{"compound": "dititanium carbide", "space_group": "P-3m1, no. 164", "method": "DFT (r2SCAN)", "G [GPa]": 53.9, "tensile modulus [GPa]": 144, "Poisson's ratio": 0.33, "density ρ [g/cc]": 4.49, "B [GPa]": 142, "elastic anisotropy (universal index)": 25}
{"compound": "SrLa2Se3", "space_group": "Immm, no. 71", "method": "r2SCAN+rVV10", "reflectivity at 450 nm [%]": 7, "reflectivity at 550 nm [%]": 20, "reflectivity at 633 nm [%]": 22, "reflectivity at 650 nm [%]": 21}
{"compound": "KCr3(SO4)2(OH)6", "space_group": "R-3m, no. 166", "method": "r2SCAN+U", "remark": "without LO-TO splitting", "maximum zone-center phonon frequency (no LO-TO splitting) [cm⁻¹]": 3636}
{"compound": "gamma-silicon nitride", "space_group": "Fd-3m, no. 227", "system": "O_N defect", "method": "DD-RSH-CAM", "transition level (+/-) above E_v [eV]": 4.74, "transition level (+/-) below E_c [eV]": 0.66}
{"compound": "BiMnO3", "space_group": "C2/c", "measured": "saturation moment per atom 0.72 μB (monoclinic distorted perovskite, ceramic, 5 K, magnetometry)", "method": "r2SCAN+rVV10", "net spin moment [μ_B/atom]": 0.80}
{"compound": "Pt5Au", "space_group": "Cmmm, no. 65", "method": "LAK", "volume [Å³ per atom]": 16.5}
{"compound": "AgCu2IrCl8", "space_group": "P-1, no. 2", "method": "r2SCAN+U", "distance between the nearest copper and chlorine atoms [angstrom]": 2.23, "distance between the nearest iridium and chlorine atoms [angstrom]": 2.32, "distance between the nearest silver and chlorine atoms [angstrom]": 2.49}
{"compound": "CoSn2 on AlGaAs2(110)", "method": "r2SCAN with HSE06 band edges", "remark": "this method failed its lab check", "n-type barrier height [eV]": 0.74, "p-type barrier height [eV]": 1.00}